{"formula": "Al5CuS8 thiospinel", "xc": "r²SCAN", "computed least direct gap [eV]": 1.84}
{"formula": "CuCeSrSe2S", "sg": "Cmcm, orthorhombic", "xc": "r²SCAN+rVV10", "computed least direct gap [eV]": 0.43}
{"formula": "C8H12N2O8Zn", "sg": "P2_1/c, monoclinic", "xc": "HSE06", "computed least direct gap [eV]": 3.10, "computed band gap with spin-orbit coupling [eV]": 3.10}
{"formula": "HfTe4Cl6", "sg": "P-1, triclinic", "xc": "HSE06", "computed least direct gap [eV]": 1.43, "computed band gap with spin-orbit coupling [eV]": 1.49, "computed least direct gap with spin-orbit coupling [eV]": 1.49}
{"formula": "Pu3Cs4Si4O17", "sg": "C2/m, monoclinic", "xc": "HSE06", "computed least direct gap [eV]": 1.22}
{"formula": "CdSr2RbF8", "sg": "Pmmm, orthorhombic", "xc": "r²SCAN", "computed least direct gap [eV]": 0.65}
{"formula": "Mg4NF5", "sg": "C2/m, monoclinic", "xc": "HSE06", "computed least direct gap [eV]": 3.59, "computed band gap with spin-orbit coupling [eV]": 3.59}
{"formula": "CuBa2TeS5", "sg": "Cmc2_1, orthorhombic", "xc": "HSE06", "computed least direct gap [eV]": 1.16, "computed band gap with spin-orbit coupling [eV]": 1.08}
{"formula": "KCsF3", "sg": "P2_1/m, monoclinic", "xc": "HSE06", "computed least direct gap [eV]": 3.24}
{"formula": "Bi2BaF12", "sg": "P-1, triclinic", "xc": "HSE06", "computed least direct gap [eV]": 4.84, "computed band gap with spin-orbit coupling [eV]": 4.88, "computed least direct gap with spin-orbit coupling [eV]": 4.88}
{"formula": "In3P3Se4S8", "sg": "C2, monoclinic", "xc": "HSE06+D3", "computed least direct gap [eV]": 3.18, "computed band gap with spin-orbit coupling [eV]": 2.93, "density [g/cm³]": 3.85, "energy above competing phases [meV/atom]": 27}
{"formula": "NbLi4O5", "sg": "P-1, triclinic", "xc": "HSE06", "computed least direct gap [eV]": 2.30}
{"formula": "AuHgAg2Cl6", "sg": "P1, triclinic", "xc": "HSE06", "computed least direct gap [eV]": 1.59, "computed band gap with spin-orbit coupling [eV]": 1.49}
{"formula": "URb2I4Br2", "sg": "C2/m, monoclinic", "xc": "HSE06", "computed least direct gap [eV]": 2.60}
{"formula": "Tb7NiI12", "sg": "R-3", "xc": "HSE06", "remark": "4f levels left out", "computed least direct gap [eV]": 0.50}
{"formula": "Tl3CdFe2F9", "sg": "C2", "xc": "HSE06", "computed least direct gap [eV]": 2.56, "computed band gap with spin-orbit coupling [eV]": 2.39}
{"formula": "Pr3TaO7", "sg": "Cmcm", "xc": "HSE06", "remark": "4f levels left out", "computed least direct gap [eV]": 4.97, "computed band gap with spin-orbit coupling [eV]": 4.91, "computed least direct gap with spin-orbit coupling [eV]": 4.91}
{"formula": "Ba2H3I", "sg": "P-3m1, trigonal", "xc": "HSE06", "computed least direct gap [eV]": 3.55, "computed band gap with spin-orbit coupling [eV]": 3.15, "computed least direct gap with spin-orbit coupling [eV]": 3.52}
{"formula": "In(HF2)F2", "sg": "C2/c", "xc": "HSE06", "computed least direct gap [eV]": 6.65, "computed band gap with spin-orbit coupling [eV]": 6.65}
{"formula": "InTlSiF6", "sg": "P3m1, trigonal", "xc": "r²SCAN", "computed least direct gap [eV]": 4.40, "computed band gap with spin-orbit coupling [eV]": 4.00}
{"formula": "SnLaRbS4", "sg": "P2_1/m, monoclinic", "xc": "HSE06", "computed least direct gap [eV]": 3.27, "computed band gap with spin-orbit coupling [eV]": 3.07, "computed least direct gap with spin-orbit coupling [eV]": 3.27}
{"formula": "RhTaSe4", "sg": "Pmn2_1, orthorhombic", "xc": "r²SCAN+rVV10", "computed least direct gap [eV]": 0.28, "computed band gap with spin-orbit coupling [eV]": 0.19}
{"formula": "HgSrNa2Br6", "sg": "R3, rhombohedral", "xc": "HSE06", "computed least direct gap [eV]": 3.56, "computed band gap with spin-orbit coupling [eV]": 3.38, "computed least direct gap with spin-orbit coupling [eV]": 3.47}
{"formula": "Sr6ZrO8", "sg": "Fm-3m", "xc": "r²SCAN", "computed least direct gap [eV]": 4.35}
{"formula": "Y2CuO4", "sg": "I4/mmm", "xc": "HSE06", "computed least direct gap [eV]": 3.22}
{"formula": "KHoMo2O8", "sg": "Pbcn", "xc": "HSE06", "remark": "4f levels left out", "computed least direct gap [eV]": 4.99}
{"formula": "Ho2O6S", "sg": "C2/c, monoclinic", "xc": "HSE06", "remark": "4f levels left out", "computed least direct gap [eV]": 7.22, "computed band gap with spin-orbit coupling [eV]": 7.12}
{"formula": "CdCa2Sb2", "sg": "Pnma, orthorhombic", "xc": "HSE06+D3", "computed least direct gap [eV]": 0.57, "density [g/cm³]": 5.25, "energy above competing phases [meV/atom]": -27}
{"formula": "Mg3GeSe4", "sg": "Cmmm, orthorhombic", "xc": "r²SCAN", "computed least direct gap [eV]": 2.12, "computed band gap with spin-orbit coupling [eV]": 1.54}
{"formula": "Al2Rb3As3", "sg": "P2_1/m, monoclinic", "xc": "HSE06", "computed least direct gap [eV]": 2.06, "computed band gap with spin-orbit coupling [eV]": 2.06}
{"formula": "FeCr2O4", "sg": "I41/amd", "xc": "HSE06", "computed least direct gap [eV]": 2.72, "expt.": "FeCr2O4 (Fddd): band gap 2.5 eV (single crystal, 10 K, optical conductivity onset from reflectivity)"}
{"formula": "Cu3Rb2F8", "sg": "C2/m, monoclinic", "xc": "r²SCAN", "computed least direct gap [eV]": 1.13}